DFT results

Pt1 Te2 [Pnma] by LDA → theoretical energy band gap 0.00 eV [measured: Pt1 Te2 (layered 1T, P-3m1): band gap = 0.5 eV (monolayer, scanning tunneling spectroscopy)]
Hf2 Re1 S3 Se3 [Cm] by rVV10 → theoretical energy band gap 0.00 eV
Bi1 Cd1 Li2 Mg1 Sb1 [Pmm2] by HSE06 → theoretical energy band gap 0.93 eV
Fe1 Si1 Ta1 [Cmcm] by r2SCAN → theoretical energy band gap 0.00 eV